DFT results

crystal	space group	case	functional	remark	calculated band gap E$_{g}$ [eV]	lab value
monoclinic Ru$_{2}$Si	No. 12	-	HSE	-	0.00	-
rhombohedral K$_{3}$PbPu$_{3}$Se$_{8}$	No. 166	-	HSE	-	0.18	-
trigonal NbMo$_{3}$Se$_{6}$Te$_{2}$	No. 156	-	mBEEF	-	0.00	-
orthorhombic selenium	No. 20	-	HSEsol	-	2.06	Se (hexagonal, P3121): band gap 1.77 eV
orthorhombic C$_{2}$N$_{2}$Te$_{2}$	No. 19	under 1 GPa	HSE06+D3	-	2.95	-
tetragonal MgCo$_{4}$Ge$_{6}$	No. 121	(0 0 1) surface, 4.3 Å thick	GGA-PBEsol	-	0.00	-
GaAl3N4	Pm	-	HSE	-	4.96	GaAl3N4 (alloy, P63mc): band gap 5.2 eV (film, doped, 295 K, photoluminescence)
tetragonal ErYCu$_{2}$O$_{2}$S$_{2}$	No. 99	-	HSE	4f levels left out	2.67	-
orthorhombic Ca$_{3}$Cu$_{2}$Ge$_{2}$	No. 57	-	HSE	-	0.00	-
triclinic C$_{15}$H$_{10}$BrClO$_{3}$S	No. 2	-	HSE	-	4.00	-
monoclinic Zn$_{2}$TeO$_{5}$	No. 15	-	HSE	-	3.11	-
F6Rb2Th	P-62m, hexagonal	-	HSE	-	8.73	-
orthorhombic PbCd$_{4}$Se$_{5}$	No. 44	-3% uniaxial deformation along [001]	GGA-PBEsol	-	1.24	-
monoclinic NiPdTaTe$_{3}$	No. 11	-	HSE	-	0.00	-
tetragonal BiSeO	No. 139	uniaxially strained by +2% along [001], zero transverse strain	r2SCAN0	-	2.03	-
monoclinic CsRbCu$_{4}$V$_{2}$S$_{8}$	No. 6	-	LC-ωPBE	-	7.13	-
AlF6RbSn	P1, triclinic	-	AM05	-	4.63	-
tetragonal carbon ditelluride	No. 136	under 2 GPa	HSE	-	0.76	-
RbPuTiBr6	Cc	-	HSE	-	1.67	-
FeMnPt4Ni4	P4mm	-	HSE12s	not the ground state; doubtful: the cell isn't fully relaxed	0.00	-
monoclinic CeCI	No. 12	-	HSE	-	0.00	-
NbIr3	P63/mmc	-	HSE	-	0.00	-
MnTiS4	C2/m	-	HSE	-	0.31	-
GeP2	Pa-3	-	HSEsol	-	0.00	-